First-principles data

RuRhAl2 (P4/mmm) by DFT (r2SCAN) -> ΔE_hull 8 meV/atom, cohesion energy 5.72 eV atom⁻¹, N(E_F) 0.29 per eV per atom, γ_band 2.76 mJ/(mol K²), calculated density 8.12 g/cm3
LaAu3Ge (Cm) by DFT (r2SCAN) -> ΔE_hull 34 meV/atom, cohesion energy 4.24 eV atom⁻¹, N(E_F) 0.42 per eV per atom, γ_band 5.00 mJ/(mol K²), calculated density 12.26 g/cm3, formation energy per atom including spin-orbit coupling -0.636 eV atom⁻¹
NbV4Ni4P4 (I4/m) by DFT (r2SCAN) -> ΔE_hull 48 meV/atom, cohesion energy 5.19 eV atom⁻¹, N(E_F) 0.53 per eV per atom, γ_band 16.1 mJ/(mol K²), calculated density 6.94 g/cm3
CaCu5-type ThNi5 by DFT (r2SCAN) -> ΔE_hull 0.0 meV/atom, cohesion energy 5.23 eV atom⁻¹, N(E_F) 0.78 per eV per atom, γ_band 11.04 mJ/(mol K²), calculated density 10.6 g/cm3, formation energy per atom including spin-orbit coupling -0.374 eV atom⁻¹ [experiment: Sommerfeld coefficient = 38.28 mJ/(mol K²) (Haucke compound, polycrystal, low-temperature calorimetry), formation enthalpy = -209 kJ/mol (by direct synthesis calorimetry)]